DFT results

Formula; Space group; System; Theory; Remark; Result; lab value
AgAu3Se2; R-3m; -; HSE06, on the structure from r²SCAN+rVV10; -; electronic permittivity in HSE06 9.22; -
Sr2BiTaO6; Pmm2; -; DFT-r2SCAN; doubtful; hole mass (harmonic mean over directions) 1.135 m_e; -
B2 MgAu; Pm-3m; -2.4% uniaxial strain along [001]; vdW-DF-cx; -; "resistivity times mean free path, ρλ (in the basal plane) 8.710 10⁻¹⁶ Ω m²; resistivity times mean free path, ρλ (along c) 8.665 10⁻¹⁶ Ω m²; energy relative to the unstrained cell -0.486 meV/atom; uniaxial stress, positive in tension -0.625 GPa"; -
LuIrBe; P6_3/mmc; -; DFT-PBEsol; -; "mean linear thermal expansion at 300 K in the full quasi-harmonic approximation by PBEsol 9.0 10⁻⁶/K; share of the positive part of the expansion at 300 K that modes with a negative Grüneisen parameter cancel, by PBEsol 9 %"; -
TiOsPt2; P4/mmm; -; DFT-r2SCAN; -; net moment 0.0 μB per atom; -
Heusler TiCu2In; -; -; DFT (LDA); -; bulk modulus 150 GPa; -
WTe2; -; freestanding sheet, uniaxial strain εyy = +1.6%, y in-plane and ⊥ shortest lattice vector; DFT-r2SCAN; -; theoretical band gap 1.3 eV; -
PtCu2Be3; R3m; -; DFT-r2SCAN; -; "density 9.52 g/cm³; energy above competing phases 76 meV/atom; cohesive energy 4.45 eV/atom; states at Fermi level 0.33 per eV per atom"; -
La2Cr2O3S2; I4/mmm; -; DFT-r2SCAN; -; "density 5.55 g/cm³; energy above competing phases 70 meV/atom; cohesive energy 5.77 eV/atom; states at Fermi level 0.05 per eV per atom"; -
Sr3(AsO4)2; R-3m; -; DFT-r2SCAN; -; theoretical band gap 5.0 eV; -
Na2FeO3; C2/m; transition: Néel; r²SCAN+U fit to orders; -; Curie-Weiss temperature by the fit to orders -279 K; -
RbFeO2; I-4; -; r²SCAN+U; -; density 4.37 g/cm³; -
CsNiO2; Pna2_1; -; r²SCAN+U; -; theoretical band gap 1.7 eV; -
NaCrPO4; C2/c; bands: r2scan; constrained RPA (on r²SCAN's bands without spin); -; "repulsion U in the frontier d bands by constrained RPA 5.9 eV; Hund's coupling J in the frontier d bands by constrained RPA 0.48 eV; ratio U/W of the frontier d bands by constrained RPA 2.73; ratio of the cost of moving an electron between two ions to its orbitals' spread by hopping 9.67"; -
AgBiSe2; P6_3mc; -; DFT-HSE06; -; theoretical least direct gap 1.22 eV; -
LiIn2AlCl6; Fm-3m; -; r²SCAN+rVV10; -; net moment 0.0 μB per atom; -
LiNiCoO3; C2/m; -; r²SCAN+U; -; "density 5.63 g/cm³; energy above competing phases 26 meV/atom"; -
ThMn2B6; Immm; -; DFT-r2SCAN; -; size of the spin polarisation at Fermi level 0.0 %; -
BaZnO2; P3_121; -; r²SCAN+rVV10; -; "density 5.88 g/cm³; energy above competing phases 7 meV/atom; cohesive energy 4.71 eV/atom"; -
Mg3BN3; P4/mmm; -; DFT-r2SCAN; -; "density 2.80 g/cm³; energy above competing phases 65 meV/atom; cohesive energy 4.66 eV/atom"; Mg3BN3 (tetragonal, high-pressure phase): density = 2.75 g/cm³
Nb3MoN4; P-6m2; -; PET-OMat-S (machine-learned potential); -; lowest optical phonon at the zone centre (negative if imaginary) 124.6 cm⁻¹; -
PbIn2Te4; R-3m; -; r²SCAN+rVV10; -; net moment 0.0 μB per atom; -
Cs2Pt; Pnma; -; r²SCAN+rVV10; -; "density 6.77 g/cm³; energy above competing phases 2 meV/atom; cohesive energy 2.67 eV/atom"; -
Sc2RuIr; Fm-3m; -; r²SCAN with the coupling to phonons; -; Sommerfeld coefficient γ in r2SCAN 4.89 mJ/(mol K²); -
Ag3PbSeI3; R3m; -; DFT-r2SCAN; -; "density 6.23 g/cm³; energy above competing phases 40 meV/atom; cohesive energy 2.58 eV/atom"; -
BaTaSe3; P6_3/mmc; -; DFT-PBE; -; net moment 0.0 μB per atom; -
Li7Sn2; Cmmm; -; DFT-r2SCAN; -; volume 18 Å³ per atom; volume = 17.84 Å³/atom (diffraction)
BaBiO2F; P4/nmm; -; r²SCANh; -; energy of formation -2.4 eV per atom; -
Mo4C3; P-6m2; -; DFT-r2SCAN; -; energy of formation 0.2 eV per atom; -
wolframite-type GaTaO4; P2/c; -; HSEsol; -; theoretical band gap with spin-orbit coupling 5.22 eV; band gap = 4.61 eV (powder, diffuse reflectance)
Co3NbO6; R3; -; DFT-HSE06; -; theoretical band gap 2.4 eV; -
T2-MgAl2C2; -; -2% [11-20] uniaxial strain; DFT-PBEsol; -; "lowest optical phonon at the zone centre (negative if imaginary) 211.8 cm⁻¹; mean lattice thermal conductivity at 300 K 17.92 W/(m K); lattice thermal conductivity across the c axis at 300 K 20.18 W/(m K); lattice thermal conductivity along the c axis at 300 K 13.40 W/(m K); mean lattice thermal conductivity at 300 K with a single isotope of each element 18.40 W/(m K)"; -